Calculated properties

Q: What does r2SCAN give for hexagonal ZrTi2 (space group P6/mmm)?
A: The bulk modulus is 96 GPa.

Task: estimate the r2SCAN result for tetragonal LaFe2Ge2 (space group I4/mmm).
Answer: mean interband ε2 from 800 to 2500 nm 26

Task: estimate the PBEsol+DMFT at 600 K with a fixed double counting, paramagnetic result for Ti6VMn6Fe2Ga2Si (space group C2/m) (double counting: fixed, bands: pbesol, kelvin: 600).
Answer: paramagnet's gap by DMFT 0.0 eV, mass enhancement by DMFT 1.80, electronic heat capacity coefficient γ by DMFT, per formula unit 97.8 mJ/(mol K²), paramagnet's largest lasting local moment along one axis by DMFT 0.91 μB and largest instantaneous local moment along one axis by DMFT 2.25 μB

Experiment gives HoVO4 (I41/amd) a band gap of 3.79 eV (optical absorption).
Task: estimate the LAK result for zircon-type HoVO4 (remark: 4f levels left out).
Answer: calculated band gap 3.4 eV

Q: What does r2SCAN give for rhombohedral Li4ZnN2 (space group R-3m)?
A: The mean electron effective mass is 0.62 electron masses.

Task: estimate the r²SCAN + spin-orbit coupling result for valence-band holes in orthorhombic CaZrO3.
Answer: highest power factor over relaxation time (300 K) 16 ×10¹⁰ W/(m K² s), highest power factor over relaxation time (600 K) 28 ×10¹⁰ W/(m K² s) and highest power factor over relaxation time (900 K) 31 ×10¹⁰ W/(m K² s)

Task: estimate the r2SCAN result for hexagonal Ce3FeAlS7 (space group P6_3).
Answer: cohesive energy 5.30 eV/atom and density 4.53 g/cm³

Task: estimate the r2SCAN result for tetragonal TaO2F (space group P4/mmm).
Answer: volume 15 Å³ per atom

Q: What does r²SCAN + spin-orbit coupling give for orthorhombic CuTaO3 (space group Pnma)?
A: The valence spin splitting is 0.00 meV, the valence spin splitting coefficient α is 0.00 eV Å, the conduction spin splitting is 0.00 meV and the conduction spin splitting coefficient α is 0.00 eV Å.

Q: What does r²SCAN+rVV10 give for NaCl-type NpTe?
A: The plasma frequency is 2.83 eV, the rms Fermi velocity is 3.40 ×10⁵ m/s and the resistivity times mean free path is 22.5 ×10⁻¹⁶ Ω m².

Task: estimate the GW (G0W0 from r²SCAN) result for Zn2GeSiN4 (space group I-4).
Answer: calculated least direct gap 4.28 eV, quasiparticle weight at valence top 0.79, quasiparticle weight at conduction bottom 0.82, calculated band gap with spin-orbit coupling 4.28 eV and calculated least direct gap with spin-orbit coupling 4.28 eV

Q: What does r2SCAN give for monoclinic Zn3Ta2O8 (space group C2/c)?
A: The mean phonon frequency (Zn) is 186 cm-1, the mean phonon frequency (Ta) is 175 cm-1 and the mean phonon frequency (O) is 464 cm-1.

Q: What does MACE-MPA-0 (machine-learned potential) give for trigonal HfNb2C3 (space group P-3m1)?
A: The lowest optical phonon at the zone centre (negative if imaginary) is 79.52 cm⁻¹.

Q: What does WC give for HfCuP (space group P-6m2)?
A: The density of states within about 0.2 eV of the Fermi level is 0.098 states/eV per atom.

Q: What does M06-SX give for orthorhombic BeCdO2 (space group Pmn2_1)?
A: The calculated smallest direct gap is 3.107 eV.

Task: estimate the r2SCAN result for Zn2(SeO4)(TeO3) (space group P21).
Answer: shear modulus 24.3 GPa, Young's modulus 62.7 GPa, Poisson ratio 0.29, density 4.98 g/cm³, hydrostatic bulk modulus 44.3 GPa and universal anisotropy index 0.75